Laboratory data

formula, source, unit cell volume [Å³]
"C9H6Br3N (P-1, 38 atoms per cell, 120 K, diffraction)", measured, 497.2
"CeGa2 (P6/mmm, Z = 1, powder, X-ray diffraction)", measured, 69.33
"SrTa2Bi2O9 (Cmc21, Z = 4, diffraction)", measured, 764.6
"GdPdBi (F-43m, 12 atoms per cell, single crystal, XRD on crystal facets)", measured, 298.1
"Nd3SiS6Cl (Pnma, Z = 8, diffraction)", measured, 2077
"LiHoS2 (R-3m, hexagonal axes, 12 atoms per cell)", measured, 243.3
"Fe3Mo3N (Fd-3m, Z = 16, powder X-ray diffraction)", measured, 1359
"ThP2O7 (α, cubic, Pa-3, 40 atoms per cell, X-ray powder diffraction)", measured, 663.3
"B6As (hexagonal, R-3m, hexagonal axes, Z = 6)", measured, 388.5
"SeBr (P21/c, Z = 8, diffraction)", measured, 517.8
"Cs (bcc, Im-3m, 2 atoms per cell, probably low temperature)", measured, 220.9
"Zn4B6SeO12 (I-43m, 46 atoms per cell, 100 K, diffraction)", measured, 453.1
"VN (NaCl type, Fm-3m, 8 atoms per cell)", measured, 72.51
"FeS (tetragonal, P4/nmm, 4 atoms per cell)", measured, 67.92
"Na2ThP2O8 (C2/c, 104 atoms per cell, diffraction)", measured, 1283
"Co3O4 (Fd-3m, 56 atoms per cell, 296 K, diffraction)", measured, 528.2